Task: estimate the r2SCAN meta-GGA result for the (112) Al<sub>2</sub>MoN<sub>4</sub> surface (I-42d) (remark: may be polar).
Answer: surface energy 2.10 J/m²

Q: What does r2SCAN+rVV10 shifted to the HSE06 gap give for C<sub>10</sub>H<sub>10</sub>N<sub>4</sub>NiS<sub>4</sub> (C2/c)?
A: The refractive index at long wavelengths is 2.16, the electronic permittivity is 4.65, the refractive index at 589 nm is 1.25, the birefringence at long wavelengths is 1.041, the birefringence at 589 nm is 2.250 and the onset of direct absorption at 1 per μm is 1.77 eV.

Task: estimate the r2SCAN+rVV10 result for C<sub>4</sub>H<sub>2</sub>F<sub>2</sub>N<sub>2</sub>O<sub>3</sub> (P2<sub>1</sub>2<sub>1</sub>2<sub>1</sub>).
Answer: elastic constant (C11) 22.9 GPa, elastic constant (C12) 22.9 GPa, elastic constant (C13) 10.4 GPa, elastic constant (C22) 31.6 GPa, elastic constant (C23) 16.5 GPa and elastic constant (C33) 19.0 GPa

Q: What does r2SCAN+U+rVV10 give for KMgCrBr<sub>6</sub> (P-31c)?
A: The magnetisation is 0.13 T.

Q: What does optB86b-vdW give for Li<sub>4</sub>O(OH)<sub>2</sub> (I4/mmm)?
A: The formation energy is -1.72 eV per atom.

Task: estimate the PET-OMAD-S (machine-learned potential) result for calcium chromate(VI) (I4<sub>1</sub>/amd) (10 GPa).
Answer: volume 12.2 Å³ per atom
Measurements on CaCrO4 (I41/amd) at ambient pressure find a volume of 13.89 Å³/atom (diffraction).

Q: What does r2SCAN+U+rVV10 give for Ge<sub>2</sub>WF<sub>8</sub> (P-1)?
A: The bulk over shear modulus is 1.63, the longitudinal sound speed is 2.80 km/s, the transverse sound speed is 1.62 km/s, the mean sound speed is 1.80 km/s, the Debye temperature is 218 K and the minimum lattice thermal conductivity is 0.56 W/(m K).

Task: estimate the r2SCAN+U result for CrP<sub>2</sub>O<sub>7</sub> (P2<sub>1</sub>/c).
Answer: field gradient Vzz (Cr) -7.26 ×10²¹ V/m², field gradient's asymmetry (Cr) 0.09, quadrupole coupling size (Cr) 26.3 MHz and highest NQR line (Cr) 13.2 MHz

Q: What does r2SCAN meta-GGA give for Sc<sub>3</sub>RhIn<sub>2</sub> (Cmmm)?
A: The electrons per atom (filled shells, In 5p) is 2.5 and the band centre from the Fermi level (filled shells, In 5p) is -2.65 eV.

Task: estimate the LC-ωPBE result for tetragonal perovskite strontium hafnium oxide (+1.5% isotropic strain within the (110) plane).
Answer: calculated smallest direct gap 11.13 eV
Experimentally, SrHfO3 (Pnma) has a band gap of 6.1 eV (film, spectroscopic ellipsometry).

Task: estimate the PBEsol + spin-orbit coupling result for A15 Nb3Pt (Pm-3n).
Answer: plasma energy 2.3 eV, root mean square Fermi speed 0.17 ×10⁶ m/s, states of both spins at Fermi level 1.25 per eV per atom, electron phonon coupling lambda 1.35, transport electron phonon coupling 1.36 and phonon energy below which half of the transport coupling lies 14 meV

Q: What does r2SCAN + spin-orbit coupling give for holes in Mg2OsH6 (Fm-3m) (remark: The holes are so heavy that they may hop rather than move in bands, which the calculation assumes)?
A: The Seebeck coefficient at 600 K (doping 1e+18 per cm³) is 862 μV/K, the Seebeck coefficient at 600 K (doping 1e+19 per cm³) is 664 μV/K, the Seebeck coefficient at 600 K (doping 1e+20 per cm³) is 465 μV/K and the Seebeck coefficient at 600 K (doping 1e+21 per cm³) is 268 μV/K.

Q: What does HSE06+D3(BJ) give for VSnPtSe<sub>6</sub> (Cm) (ferromagnetic)?
A: The net magnetic moment is 0.16 μB per atom.

Q: What does r2SCAN meta-GGA give for Y<sub>3</sub>MgPd<sub>12</sub> (P4/mmm)?
A: The mean Bader basin volume (Y) is 13.1 Å³, the mean Bader basin volume (Mg) is 5.5 Å³ and the mean Bader basin volume (Pd) is 18.5 Å³.

Task: estimate the PET-MAD-S 1.6 (machine-learned potential) result for La<sub>2</sub>PtAl<sub>3</sub> (R-3m) (0.5 GPa).
Answer: volume 20.8 Å³ per atom

Q: What does r2SCAN+rVV10 shifted to the HSE06 gap give for C<sub>16</sub>H<sub>14</sub>N<sub>2</sub>OS<sub>2</sub> (C2)?
A: The refractive index at long wavelengths is 1.92, the electronic permittivity is 3.68, the refractive index at 589 nm is 2.14, the birefringence at long wavelengths is 0.303, the birefringence at 589 nm is 0.668 and the Abbe number is 2.6.

Q: What does r2SCAN+rVV10 give for C<sub>6</sub>H<sub>4</sub>KNO<sub>3</sub> (P2<sub>1</sub>/c)?
A: The volume is 10.7 Å³ per atom.

Q: What does r2SCAN+rVV10 give for C6H16Cu2F4N2O6P2 (P21/c)?
A: The energy above hull is 73 meV/atom, the cohesive energy is 4.38 eV/atom and the density is 2.29 g/cm³.

Task: estimate the r2SCAN meta-GGA result for AgHf(BO<sub>3</sub>)<sub>2</sub> (C2/c).
Answer: formation energy -2.38 eV per atom

Q: What does r2SCAN meta-GGA give for RbNa<sub>2</sub>BN<sub>2</sub> (I4/mmm)?
A: The electron density of states mass is 0.41 m_e, the effective density of conduction states at 300 K is 6.7e+18 per cm³, the distance to the next conduction band is 1.65 eV, the hole mass is 2.7 m_e, the hole density of states mass is 8.2 m_e and the effective density of valence states at 300 K is 5.9e+20 per cm³.

Task: estimate the HSE06 hybrid DFT result for ordered Sc<sub>0.5</sub>Ga<sub>0.5</sub>N (Amm2) (lattice fixed to that of ScInN<sub>2</sub>).
Answer: calculated smallest direct gap 1.127 eV

Task: estimate the SCAN result for HfSTe (P3m1).
Answer: density of states within about 0.2 eV of the Fermi level 0.140 states/eV per atom

Q: What does r2SCAN meta-GGA give for AgCu<sub>9</sub> (Pmmm)?
A: The formation energy is 0.04 eV per atom.

Q: What does HSEsol give for rhombohedral neodymium aluminum oxide (remark: of the electrons alone, at long wavelengths)?
A: The refractive index is 2.02 and the birefringence is 0.0264.